formula	space group	system	functional	remark	result	expt.
tetragonal CaAg<sub>2</sub>Zn<sub>2</sub>	I4/mmm	-	DFT-PBEsol	-	volume 19.6 Å³/atom	-
BaPdGa	Pbcm	-	DFT-r2SCAN	-	interband ε2 (3 eV) 9.7; interband ε2 (5 eV) 4.9	-
Co<sub>3</sub>In deposited on a-HfO<sub>2</sub>	-	-	r²SCAN with HSE06 band edges	a learned potential made the glass; doubtful	hole barrier 3.841 eV	-
triclinic Hg<sub>2</sub>CdO<sub>2</sub>(SeO<sub>4</sub>)	P-1	-	DFT-r2SCAN	-	energy above hull 0.0 meV/atom; cohesive energy 2.94 eV/atom; density 7.35 g/cm³; formation energy with spin-orbit coupling -0.781 eV/atom	-
monoclinic K<sub>2</sub>Co<sub>3</sub>ScF<sub>12</sub>	C2/m	-	DFT-HSE06	-	calculated band gap 1.34 eV	-
monoclinic AgAuICl	Cm	-	SevenNet-0 (machine-learned potential)	-	shear modulus (Hill average) 2.02 GPa; Young's modulus (Hill average) 5.42 GPa; Poisson's ratio (Hill average) 0.345; longitudinal speed of sound in a polycrystal 1.270 km/s; transverse speed of sound in a polycrystal 0.617 km/s; elastic Debye temperature 62.15 K	-
tetragonal SrSnN<sub>2</sub>	I-42d	-	rSCAN	-	mean electron effective mass 0.25 m_e	-
NaRbLa2O4	P-6m2	-	DFT-PBEsol	-	density 5.252 g/cm³; mean distance to the nearest neighbour 2.528 Å; lattice constant a 3.667 Å; lattice constant c 12.23 Å; mean distance from the Na site to its 6 nearest neighbours 2.693 Å	-
dolomite-type SrSn(BO<sub>3</sub>)<sub>2</sub>	R-3	temp. 600 K	DFT-r2SCAN	-	frequency below which heat is carried (50%) 67 cm-1; frequency below which heat is carried (90%) 172 cm-1	-
amorphous SiO<sub>2</sub>-B<sub>2</sub>O<sub>3</sub> (molar ratio 92.5:7.5)	-	-	r²SCAN+rVV10	a learned potential made the glass	harmonic heat capacity (100 K) 0.265 J/(g K); harmonic heat capacity (150 K) 0.414 J/(g K); harmonic heat capacity (200 K) 0.542 J/(g K); harmonic heat capacity (250 K) 0.651 J/(g K); harmonic heat capacity (300 K) 0.744 J/(g K); harmonic heat capacity (400 K) 0.890 J/(g K)	-
tetragonal Ag<sub>14</sub>InBi	P4/mmm	-	DFT-r2SCAN	-	electrons per atom (filled shells, Ag 4d) 9.9; band centre from the Fermi level (filled shells, Ag 4d) -4.83 eV; electrons per atom (filled shells, In 5s) 1.5; band centre from the Fermi level (filled shells, In 5s) -5.78 eV; electrons per atom (filled shells, In 5p) 2.6; band centre from the Fermi level (filled shells, In 5p) -3.26 eV	-
CeHTe	P-6m2	-	DFT-r2SCAN	-	net magnetic moment 0.00 μB/atom	-
α-HC(NH<sub>2</sub>)<sub>2</sub>SnI<sub>3</sub>	Amm2	-	DFT-r2SCAN	-	electron density of states mass 0.42 m_e; effective density of conduction states at 300 K 6.8e+18 per cm³; distance to the next conduction band 0.14 eV; hole mass 0.12 m_e; hole density of states mass 0.11 m_e; effective density of valence states at 300 K 8.9e+17 per cm³	-
amorphous S<sub>50</sub>As<sub>32</sub>Ge<sub>18</sub>	-	-	r²SCAN with HSE06's shift	a learned potential made the glass; this method failed a lab check: Tauc gap, between like materials	calculated Tauc gap 1.755 eV	-
rhombohedral SbAs	R3m	-	DFT-HSE06	-	calculated band gap with spin-orbit coupling 0.00 eV	band gap = 0 eV (metallic, no gap)
monoclinic MgCrC<sub>2</sub>O<sub>6</sub>	C2/c	-	r²SCAN+U+rVV10	-	net magnetic moment 0.00 μB/atom	-